Laboratory data

According to lab measurements, Be2Mo (C14, P63/mmc, 12 atoms per cell) has a unit cell volume of 124.7 Å³.
According to lab measurements, NaBiO3 (R-3, hexagonal axes, Z = 6, neutron powder diffraction) has a unit cell volume of 429.2 Å³.
In the laboratory, GdFe2 (Fd-3m, 24 atoms per cell, degassed in ultrahigh vacuum at about 950 C) shows a unit cell volume of 398.7 Å³.
According to lab measurements, CsCoF4 (I-4c2, Z = 20, diffraction) has a unit cell volume of 1989 Å³.
According to lab measurements, Sm4RhMg (F-43m, 96 atoms per cell, single crystal, single-crystal X-ray diffraction) has a unit cell volume of 2698 Å³.
In the laboratory, Yb2InGe2 (P4/mbm, Z = 2, single crystal, 120 K, single-crystal X-ray diffraction) shows a unit cell volume of 223 Å³.
According to lab measurements, BaDy2Te4 (Pnma, 28 atoms per cell, diffraction) has a unit cell volume of 981.6 Å³.
In the laboratory, RbCl (NaCl type (B1), Fm-3m, 8 atoms per cell) shows a unit cell volume of 282.3 Å³.
In the laboratory, SbRu (Pnma, Z = 4, diffraction) shows a unit cell volume of 145.2 Å³.
In the laboratory, ZrAu2 (MoSi2 type, I4/mmm, Z = 2) shows a unit cell volume of 109.7 Å³.
In the laboratory, HgO2 (Pbca, 12 atoms per cell, diffraction) shows a unit cell volume of 175.4 Å³.
According to lab measurements, CdO (Fm-3m, Z = 4) has a unit cell volume of 103.8 Å³.
In the laboratory, MgAgSb (I-4c2, Z = 16, diffraction) shows a unit cell volume of 1069 Å³.
In the laboratory, Pr2Mn3Cu9As7 (P-6, Z = 1, 173 K, X-ray diffraction) shows a unit cell volume of 338.7 Å³.
According to lab measurements, SrMo3P2O14 (P21/m, Z = 2, diffraction) has a unit cell volume of 523 Å³.
According to lab measurements, RbCd13 (D2_3, Fm-3c, Z = 8) has a unit cell volume of 2674 Å³.
In the laboratory, Rb2MoO4 (C2/m, 28 atoms per cell, diffraction) shows a unit cell volume of 566.8 Å³.
In the laboratory, Pr2SeO2 (P-3m1, 5 atoms per cell, diffraction) shows a unit cell volume of 97.86 Å³.
According to lab measurements, Cs3Sb2I9 (layered polymorph, P-3m1, Z = 1, 300 K, powder XRD) has a unit cell volume of 636.6 Å³.
According to lab measurements, CeRhIn5 (P4/mmm, 7 atoms per cell, x-ray diffraction) has a unit cell volume of 163.2 Å³.
According to lab measurements, Cr5Si3B (Mn5Si3 type (D88), P63/mcm, 18 atoms per cell) has a unit cell volume of 204.2 Å³.
According to lab measurements, LaMnO3 (rhombohedral perovskite, R-3c, hexagonal axes, Z = 6) has a unit cell volume of 357.4 Å³.
According to lab measurements, LaTlPd (P-62m, 9 atoms per cell) has a unit cell volume of 216.2 Å³.
According to lab measurements, La5Si3 (I4/mcm, 32 atoms per cell, diffraction) has a unit cell volume of 897.4 Å³.
In the laboratory, Ba2CaMgAl2F14 (C2/c, Z = 4, diffraction) shows a unit cell volume of 1028 Å³.
In the laboratory, PuFe2 (Cu2Mg type, Fd-3m, 24 atoms per cell, Pu-rich) shows a unit cell volume of 371.9 Å³.
In the laboratory, GdRh2 (MgCu2 type, Fd-3m, Z = 8, Gd-rich sample) shows a unit cell volume of 424.2 Å³.
In the laboratory, CePd2P2 (ThCr2Si2-type tetragonal, I4/mmm, 10 atoms per cell, 300 K, powder XRD) shows a unit cell volume of 171.3 Å³.
In the laboratory, TlI (Cmcm, Z = 4, diffraction) shows a unit cell volume of 310.9 Å³.
In the laboratory, CaV2O4 (orthorhombic CaFe2O4 type, Pnma, Z = 4, 300 K, Pnam setting, powder XRD) shows a unit cell volume of 295.7 Å³.
According to lab measurements, YbAl2Ge2 (P-3m1, 5 atoms per cell, powder, X-ray diffraction) has a unit cell volume of 106.9 Å³.
In the laboratory, Cr3PdN (Pm-3m, 5 atoms per cell, experimental column of Table 9.1) shows a unit cell volume of 58.82 Å³.